When NbMoSe4 (space group No. 35) is calculated with vdW-DF-cx (remark: doubtful: it includes the strain energy of another functional's geometry), the formation energy is -0.79 eV per atom. When Li15Ta16O48 (space group No. 146) is calculated with r2SCAN, the volume is 10.7 Å³ per atom. We ran r2SCAN+rVV10 on Cu3GeSe4 (space group I-42m) and found that its magnetic moment is 0.00 μB per atom. When NaCuCrSe3 (space group No. 11) is calculated with r2SCAN, the states at the Fermi level is 0.28 per eV per atom. When Sr4IrO6 (space group R-3c) is calculated with r2SCAN, the elastic constant (C11) is 157 GPa, the elastic constant (C12) is 80.5 GPa, the elastic constant (C13) is 66.3 GPa, the elastic constant (C33) is 225 GPa, the elastic constant (C44) is 60.4 GPa and the elastic constant (C14) is 5.2 GPa. We ran r2SCAN on SmAlGe (space group I41md) and found that its wavelength (dip in reflectance) is 410 nm and its reflectance (dip in reflectance) is 41 %. When FeOs on amorphous SiO2 is calculated with r2SCAN with HSE06 band edges (remark: a learned potential made the glass; doubtful), the hole barrier is 4.644 eV. When hexagonal BaFeO3 is calculated with r2SCAN, with faces that a learned potential relaxed and DFT didn't, the formation energy of a 5 nm particle, from slabs that a learned potential relaxed and DFT didn't is -2.134 eV per atom. When amorphous Si64Zn24Ti12 oxide is calculated with r2SCAN+rVV10 (remark: a learned potential made the glass; this method failed its lab check; its conductivities tend to be low), the Allen-Feldman thermal conductivity (100 K) is 0.415 W/(m K), the Allen-Feldman thermal conductivity (150 K) is 0.554 W/(m K), the Allen-Feldman thermal conductivity (200 K) is 0.647 W/(m K), the Allen-Feldman thermal conductivity (250 K) is 0.715 W/(m K), the Allen-Feldman thermal conductivity (400 K) is 0.836 W/(m K) and the Allen-Feldman thermal conductivity (500 K) is 0.880 W/(m K). We ran r2SCAN+rVV10 on Hf2AsTe2 (space group No. 166) and found that its absorption of a small sphere in water (400 to 700 nm) is 10 μm²/μm³ and its absorption of a small sphere in water (700 to 1350 nm) is 10 μm²/μm³. We ran r2SCAN on Zr4BN3 (space group No. 221) and found that its formation energy is -1.67 eV per atom. When Cs2U2O7 (cesium diuranate) (space group No. 12) ((001) biaxial strain, ε = +0.75%) is calculated with r2SCAN+D3(BJ), the volume is 19.7 Å³ per atom. When MnHf2TaN5 (space group No. 8) is calculated with r2SCAN, the formation energy is -1.42 eV per atom. When RuAu3Zn6 (space group P21/m) is calculated with r2SCAN, the states at the Fermi level is 0.31 per eV per atom. We ran r2SCAN shifted to the HSE06 gap on PdTeO4 (space group C2/c) and found that its theoretical onset above band gap is 0.08 eV, its onset of direct absorption at 10 per μm is 2.98 eV, its direct absorption at 589 nm is 0.00 per μm and its efficiency of an ideal solar cell 0.5 μm thick by direct absorption is 12.2 %. We ran r2SCAN on NbV2C2 (space group No. 166) and found that its lowest optical phonon at the zone centre (negative if imaginary) is 161.7 cm⁻¹. We ran r2SCAN+rVV10 on SrCuInSe3 (space group P21/m) and found that its quadrupole coupling size (Cu) is 6.76 MHz, its highest NQR line (Cu) is 3.84 MHz, its field gradient Vzz (In) is -6.95 ×10²¹ V/m², its field gradient's asymmetry (In) is 0.18, its quadrupole coupling size (In) is 130 MHz and its highest NQR line (In) is 21.6 MHz. We ran r2SCAN+rVV10 on RbNa2ScBr6 (space group R3) and found that its formation energy is -1.88 eV per atom. We ran r2SCAN+rVV10 on the Ibam Na3AgO2(110)/F-43m CdS(110) interface and found that its work of separation is 0.94 J/m², its shortest distance across is 2.12 Å and its interface dipole is -2.46 eV. When Sr2MnTiO6 (space group No. 225) is calculated with r2SCAN+U, the density is 5.44 g/cm³. We ran r2SCAN with HSE06 band edges on α-Ga2O3(0001) with a ZrCu5 overlayer (remark: this method failed its lab check) and found that its electron barrier is 0.32 eV and its hole barrier is 4.31 eV. We ran r2SCAN on Cs2KScF6 (space group No. 225) and found that its volume is 19.3 Å³ per atom. When holes in half-Heusler lithium zinc antimonide is calculated with r2SCAN + SOC (remark: The undoped crystal's own electrons and holes change the coefficient by 10 μV/K or more up to 10¹⁸ per cm³ at 900 K, and the second set's often at heavier doping and lower temperature too. Those values hang on the gap, and on giving electrons and holes the same relaxation time. r2SCAN usually makes a gap too narrow. HSE06 gives these bands a gap of 1.17 eV), the Seebeck coefficient at 300 K (doping 1e+18 per cm³) is 381 μV/K, the Seebeck coefficient at 300 K (doping 1e+19 per cm³) is 194 μV/K and the Seebeck coefficient at 300 K (doping 1e+20 per cm³) is 67 μV/K. When Sb on Sn's site in Ag2CdSnS4 (space group Pc) (in the growth that favours it most) is calculated with r2SCAN+rVV10 with HSE06 band edges (remark: further charges may be stable), the formation energy with Fermi level in mid gap is 0.59 eV. When Ni3Ag3Ga2 (space group No. 47) is calculated with PBEsol, the volume is 13.5 Å³ per atom. When NdB6 (Pm-3m) is measured, the C11 is 469 GPa (single crystal, 200 K, ultrasonic) and the C12 is 73 GPa (single crystal, 200 K, ultrasonic). We ran AM05 on NdB6 (neodymium hexaboride) (space group No. 221) and found that its isotropic shear modulus is 109 GPa, its isotropic Young's modulus is 273 GPa, its isotropic Poisson's ratio is 0.248, its elastic constant C11 is 480 GPa, its elastic constant C12 is 30.4 GPa and its elastic constant C13 is 30.4 GPa. We ran r2SCAN on MgZr2Au2 (space group No. 127) and found that its states at the Fermi level per eV per atom of its element (Zr 4d) is 1.12 and its states at the Fermi level per eV per atom of its element (Au 5d) is 0.10. When CsSc(SeO3)2 (Pnma) is measured, the optical gap is 5.2 eV (298 K, UV-vis diffuse reflectance). When CsSc(SeO3)2 (space group No. 62) (at the r2SCAN geometry) is calculated with HISS, the theoretical least direct gap is 6.64 eV. When Be2SiO4 (R-3) is measured, the band gap is 8.5 eV (single crystal, 300 K, estimate from VUV reflection and luminescence excitation spectra). When Be2SiO4 (beryllium silicate) (space group No. 7) is calculated with HSE06, the theoretical least direct gap is 7.98 eV. When PtGe4 (space group P3121) is calculated with PBEsol (remark: without LO-TO splitting), the highest zone-center phonon is 230 cm⁻¹. We ran HSE06+D3 on a two-dimensional (2D) nanosheet of Mo3S3SeTe2 (space group No. 8) (1L) and found that its cleavage energy is 0.36 J/m². When X1-Tb2SiO5 is calculated with r2SCAN, the bulk modulus is 150 GPa.